| Crystal | Space group | System | Method | Volume [Å³ per atom] | experiment |
|---|---|---|---|---|---|
| Ga2Al3As5 | Cm | at 2 GPa | LDA | 21.7 | - |
| TiCuP2 | P4/nmm | - | MACE-MPA-0 (machine-learned potential) | 13.1 | - |
| AgMoBa2O6 | C2/m | - | PBEsol | 14.1 | - |
| PtCu3 | Pm-3m | - | r2SCAN | 12.5 | - |
| HgTe | F-43m | - | HSE06+D3 | 33.5 | volume = 33.50 Å³/atom (diffraction) |
| Al4Ga2Sb3As3 | P3m1 | - | optPBE-vdW | 27.0 | - |
| GaAlS2Se | Cmc21 | - | MACE-MPA-0+D3(BJ) (machine-learned potential) | 20.6 | - |
| In2Ir | I4/mcm | - | MACE-MPA-0 (machine-learned potential) | 20.7 | - |
| CuCo3Y3 | Cmcm | - | r2SCAN | 18.7 | - |
| SnPdRhLaAs | P4/nmm | - | r2SCAN | 20.9 | - |
| Ni4LuP2 | P42/mnm | - | r2SCAN | 12.4 | - |
| ErCaTe2 | R-3m | - | r2SCAN+rVV10 | 29.5 | - |
| Hf2PbSrO6 | P4/mmm | - | SevenNet-0 (machine-learned potential) | 14.3 | - |
| Zn2SiGeP2Sb2 | P1 | 1 + 1 superlattice | r2SCAN | 23.3 | - |
| margarosanite (PbCa2Si3O9) | - | - | r2SCAN | 13.1 | volume = 13.24 Å³/atom (diffraction) |
| Sr2Au3Zn2 | Cmcm | - | r2SCAN | 23.2 | - |